- BI3 [P63/m]: DFT (LDA) volume 34 Å³/atom; vs measured: volume = 38.48 Å³/atom (diffraction)
- SrMgSn [P6_3mc, #186]: DFT (r2SCAN) states at the Fermi level per eV per atom of its element (Sr 4d) 0.078, states at the Fermi level per eV per atom of its element (Sn 5s) 0.002, states at the Fermi level per eV per atom of its element (Sn 5p) 0.053
- Mg3Al2P4 [C2/c, #15], at a pressure of 6 GPa: DD-PBE0 calculated smallest direct gap 1.934 eV, median energy of the optical transitions 5.208 eV
- scheelite SrWO4 [I4_1/a, #88], under uniaxial strain of -1.5% in the [110] direction: HSE06+BSE binding energy of the lowest direct exciton 1.824 eV, energy of the lowest bright exciton 4.599 eV, refractive index at 589 nm with excitons 1.941; vs measured: unstrained SrWO4 (scheelite, I41/a): refractive index = 1.8765 (single crystal, at 808 nm, in the basal plane, minimum deviation prism)
- Ba3MgIrO6 [R-3c, #167]: DFT (r2SCAN) quadrupole coupling size (Mg) 8.29 MHz, highest NQR line (Mg) 2.48 MHz, field gradient Vzz (O) 8.73 ×10²¹ V/m², field gradient's asymmetry (O) 0.16, quadrupole coupling size (O) 5.40 MHz, highest NQR line (O) 1.61 MHz
- TaFeB [P-62m, #189]: DFT (r2SCAN) volume 11 Å³/atom
- Hf4NiZn [P4/mcc, #124]: DFT (r2SCAN) unscreened plasma energy of free electrons 3.25 eV, least unscreened plasma energy over polarisations 3.12 eV, lowest plasmon 16.53 eV, plasmonic quality −ε1/ε2 at 633 nm 0.39, sunlight absorbed by an opaque piece 37 %, daylight through a 10 nm film 28 %
- YbAs [Fm-3m]: DFT (r2SCAN) reflectance (450 nm) 28 %, reflectance (550 nm) 29 %, reflectance (633 nm) 29 %, reflectance (650 nm) 30 %
- C12H26O2 [P2_1/c, #14]: r²SCAN+rVV10 distance to the next valence band 0.00 eV
- PtCrO4 [I4_1md, #109]: DFT (r2SCAN) site moments (Pt) -0.08 μB, site moments (Cr) 1.94 μB
- V3Fe4 [R-3, #148]: DFT (r2SCAN) electrons per atom (filled shells, V 3d) 3.9, band centre from the Fermi level (filled shells, V 3d) -2.44 eV, electrons per atom (filled shells, Fe 3d) 6.7, band centre from the Fermi level (filled shells, Fe 3d) -3.02 eV
- VOF [P2/m, #10]: r²SCAN+U shifted to the HSE06 gap calculated onset above band gap 0.54 eV, onset of direct absorption at 10 per μm 2.31 eV, direct absorption at 589 nm 0.00 per μm, efficiency of an ideal solar cell 0.5 μm thick by direct absorption 12.8 %
- Pd8Pt2Zn [C2/m]: DFT (r2SCAN) energy of formation -0.1 eV/atom
- Ba2BiScO6 [Fm-3m, #225], (311) face, terminated by half a plane of Bi over BaO3, from the bulk band edges: hybrid DFT (HSE06) surface electron affinity 2.5 eV
- Mg4Pt2SnGe [P-6m2]: PET-MAD-S 1.6 (machine-learned potential) energy of formation -0.6 eV/atom
- Tl2B12H12 [Fm-3, #202]: Boltzmann equation in r²SCAN+rVV10 mean width of the phonons, as a share of their frequency, at 300 K by the Boltzmann equation in r2SCAN 2.70 %